Computed values

We ran r2SCAN meta-GGA on SrCa3Ru4O12 (Pm) and found that its Fermi-level DOS projected onto Sr 4d orbitals (per eV per Sr atom) is 0.027, its Fermi-level DOS projected onto Ca 3d orbitals (per eV per Ca atom) is 0.028, its Fermi-level DOS projected onto Ru 4d orbitals (per eV per Ru atom) is 1.15 and its Fermi-level DOS projected onto O 2p orbitals (per eV per O atom) is 0.16. We ran r2SCAN meta-GGA on CaNb6Ga (P4/nmm) and found that its volume per atom is 19.5 Å3/atom. We ran r2SCAN meta-GGA on Zn3In2O6 (R3m) and found that its calculated smallest valence-to-conduction band separation at the same k-point is 1.08 eV. In experiments on Zn3In2O6 (lamellar, wurtzite-type ZnO slabs interspersed with InO3 lamella, R-3m), the band gap is 2.6 eV. When NH4(HBr)Br (Imm2) is calculated with r²SCAN+rVV10 shifted to the HSE06 gap, the absorption threshold for vertical transitions at α = 1 μm⁻¹ is 5.76 eV, the calculated absorption edge offset above E_g is 0.05 eV, the absorption threshold for vertical transitions at α = 10 μm⁻¹ is 6.19 eV, the α at 589 nm (direct transitions only) is 0.00 per μm and the η_max of an ideal 0.5 μm thick solar cell (direct transitions only) is 0.0 %. We ran r2SCAN meta-GGA on Mn4Co3 (I4/mmm) and found that its modulus of rigidity (G) is 102 GPa and its Young's modulus of elasticity is 254 GPa. We ran r2SCAN meta-GGA on a (0001)-oriented surface of Nb4GaC2 (P6_3/mmc) and found that its workfunction is 4.65 eV. We ran r2SCAN meta-GGA on NbRhPt4 (C2/m) and found that its avg. Im ε_inter for λ from 800 to 2500 nm is 65. We ran r2SCAN meta-GGA on Ba2LaAg5S6 (C2/m) and found that its frequency of the highest phonon mode is 326 cm-1, its frequency of the highest longitudinal optical (LO) mode at the Γ point is 326 cm-1, its average phonon frequency is 137 cm-1, its θ_D (from mean phonon frequency) is 263 K, its largest gap in the phonon spectrum is 15 cm-1 and its zero-point vibrational energy is 25.5 meV/atom. We ran r2SCAN meta-GGA on CaAg2 (Imma) and found that its Fermi-level DOS projected onto Ca 3d orbitals (per eV per Ca atom) is 0.36 and its Fermi-level DOS projected onto Ag 4d orbitals (per eV per Ag atom) is 0.026. We ran HSE06 hybrid DFT on Sr4Ti2SnO10 (Cmce) and found that its volume per atom is 12.9 Å3/atom. We ran r²SCAN+rVV10 on C16H14CoN8 (P21/c) and found that its magnetisation μ_0M is 0.086 T. We ran LAK on GaAl3N3As (Cm) (external pressure of 2 GPa) and found that its density of states within about 0.2 eV of the Fermi energy is 0.057 states/eV per atom. We ran PET-MAD-S 1.6 (machine-learned potential) on a neutral Si interstitial in Ge5Si (R32) (48-atom cell, Ge-rich) and found that its E_f is 3.58 eV. We ran r²SCAN+rVV10 on La3AsTe6 (Cmc2_1) and found that its VB1–VB2 splitting is 0.00 eV. When WMnIr2 (P4/mmm) is calculated with r2SCAN meta-GGA, the unsigned on-site spin magnetic moment (W, w/ SOC) is 0.57 μB, the unsigned on-site spin magnetic moment (Mn, w/ SOC) is 2.73 μB, the unsigned on-site spin magnetic moment (Ir, w/ SOC) is 0.17 μB and the net spin moment μ_S from a spin-orbit calculation is 1.62 μB per formula unit. When K2Co2PdO6 (C2/m) is calculated with r²SCAN+SOC, the spin splitting of the valence band is 0.00 meV, the linear-in-k valence-band spin-splitting parameter is 0.00 eV Å, the CB spin splitting is 0.00 meV and the spin-splitting parameter α of the conduction band is 0.00 eV Å. When LaAlO3 (Imma) is calculated with HSE06 hybrid DFT, the calculated E_gap is 5.13 eV. Experiment gives LaAlO3 (rhombohedral perovskite, R-3c) a band gap of 5.5 eV (single crystal, 300 K, VUV optical absorption). When dimethyltellurium diiodide (C2/c) is calculated with r²SCAN+SOC, the spin splitting of the valence band is 0.00 meV, the linear-in-k valence-band spin-splitting parameter is 0.00 eV Å, the CB spin splitting is 0.00 meV and the spin-splitting parameter α of the conduction band is 0.00 eV Å. When TaV6Mo2 (C2/m) is calculated with r2SCAN meta-GGA, the absolute value of the nuclear quadrupole coupling constant of molybdenum is 1.23 MHz and the max. NQR freq. (Mo) is 0.332 MHz. We ran r²SCAN with HSE06 band edges on La on Ga's site in ZnInGaO4 (R3m) (in the growth that favours it most) and found that its energy of formation for net charge +1 with the electron chemical potential at the VBM is 1.87 eV and its energy of formation for net charge 0 with the electron chemical potential at the VBM is 2.30 eV. When PbSWO6 (P3) (at the lattice parameters of BaSWO6) is calculated with optB88-vdW, the calculated minimum direct band gap is 2.746 eV. When Re2O3(PO4)2 (Pnma) is calculated with r2SCAN meta-GGA, the energy above hull (E_hull) is 0.0 meV/atom, the cohesive energy (E_coh) is 5.52 eV atom⁻¹, the crystallographic density D_x is 5.25 g/cm3 and the formation enthalpy with spin-orbit coupling is -1.969 eV atom⁻¹. When Sr2CrWO6 (I4/mmm) is calculated with r²SCAN+U, the energy above hull (E_hull) is 18 meV/atom and the crystallographic density D_x is 6.92 g/cm3. When Mg2GaSbN4 (Pmn2_1) (at a temperature of 600 K) is calculated with r2SCAN meta-GGA, the a-axis lattice thermal conductivity is 33 W m⁻¹ K⁻¹, the κ_L along b is 20 W m⁻¹ K⁻¹ and the LTC along the c-axis is 27 W m⁻¹ K⁻¹. When BaAc3Fe4O12 (Amm2) is calculated with HSE06 hybrid DFT, the calculated E_gap is 0.00 eV. When YMnCoB2 (I-4m2) is calculated with r2SCAN meta-GGA, the L* (CIELAB colour) is 73, the a* coordinate in CIELAB color space is 2, the b* coordinate in CIELAB colour space is 3 and the CIELAB chroma is 4. When PdCu4Zn5 (P4/mmm) is calculated with r2SCAN meta-GGA, the K_0 is 139 GPa. We ran r2SCAN meta-GGA on Ba2MnSe2F2 (P-4m2) and found that its Ba 5p orbital occupancy per atom is 6.0, its barycentre of the filled part of the Ba 5p band referenced to the valence band edge E_v is -12.02 eV, its Mn 3d orbital occupancy per atom is 5.4, its barycentre of the filled part of the Mn 3d band referenced to the valence band edge E_v is -2.29 eV, its Se 4p orbital occupancy per atom is 5.2 and its barycentre of the filled part of the Se 4p band referenced to the valence band edge E_v is -1.47 eV. When Rb2GaAlS4 (Fddd) is calculated with r²SCAN+rVV10, the avg. Bader charge (Rb) is 0.85 e, the avg. Bader charge (Ga) is 1.29 e, the avg. Bader charge (Al) is 2.35 e and the avg. Bader charge (S) is -1.33 e. We ran r2SCAN meta-GGA on LaNi2Bi2 (P4/nmm) and found that its volume per atom is 22.0 Å3/atom. We ran r2SCAN meta-GGA on NaUO2(AsO4) (P-1) and found that its calculated direct band gap with SOC is 2.26 eV. When the dizirconium silicide (101) [I4/mcm]/gallium nitride (10-10) [P6_3mc] interface is calculated with r²SCAN+rVV10 (remark: this method failed a lab check: work of separation), the separation work is 2.68 J/m2.